Computed values

According to GW (G0W0 from HSE06), Hg3AsO4Br in #198 has a theoretical band gap E_g of 3.7 eV. According to PBE0, GaSb (+2.25% uniaxial strain along [111]) has a theoretical band gap E_g of 1.3 eV. Experimentally, unstrained GaSb (ZnS type, F-43m) has a band gap of 0.7 eV (298 K). According to r2SCAN+rVV10, SnBi4Se7 in #164 has a theoretical band gap E_g of 0.6 eV. According to r2SCANh, GaS in #166 (-2.4% biaxial strain in the (0001) plane) has a theoretical band gap E_g of 2.5 eV. As measured, GaS (3-layer polytype, R-3m) has a band gap of 2.55 eV (film, room-temperature photoluminescence). At the PBEsol+D3(BJ) level, SnPbCs2I6 in #83 shows a theoretical band gap E_g of 0.7 eV. As measured, SnPbCs2I6 (alloy, Pnma) has a band gap of 1.35 eV (film, optical absorption onset). According to HSE06 hybrid DFT, t-HfO2 has a theoretical band gap E_g of 6.3 eV. Measurements on HfO2 (phase not stated) find a band gap of 5.55 eV. According to r2SCAN+rVV10, CsGeTaS5 in #2 has a theoretical band gap E_g of 1.2 eV. Measurements on CsGeTaS5 (triclinic) find a band gap of 1.99 eV. According to GW (G0W0 from PBE), cuprite (Cu2O) has a theoretical band gap E_g of 1.3 eV. Experimentally, Cu2O (Pn-3m) has a band gap of 2.1 eV (direct). According to DFT (PBEsol), wurtzite CdTe in #186 (-2% biaxial strain in the (0001) plane) has a theoretical band gap E_g of 0.7 eV. In experiments on CdTe (P63mc), the band gap is 1.47 eV (film, UV-Vis absorption). At the r2SCAN+U level, CoF3 in #87 shows a theoretical band gap E_g of 2.4 eV. At the PBE+D3(BJ) level, a sheet of InGaSeTe (two layers, turned 180°, Te over Se) shows a theoretical band gap E_g of 1.1 eV. At the r2SCAN meta-GGA level, U9B2N9 in P3m1 shows a theoretical band gap E_g of 0.0 eV. According to r2SCAN+D4, P2BrCl7 in Cm has a theoretical band gap E_g of 2.8 eV. At the r2SCAN meta-GGA level, MnSe in P-3m1 shows a theoretical band gap E_g of 1.6 eV. Experimentally, MnSe (NaCl type, Fm-3m) has a band gap of 2.5 eV. According to HSEsol, NaCl-type SnSe has a theoretical band gap E_g of 0.0 eV. In experiments on SnSe (α, Pnma), the band gap is 0.86 eV. At the HSE06 hybrid DFT level, double perovskite AgKCs2F6 shows a theoretical band gap E_g of 3.1 eV.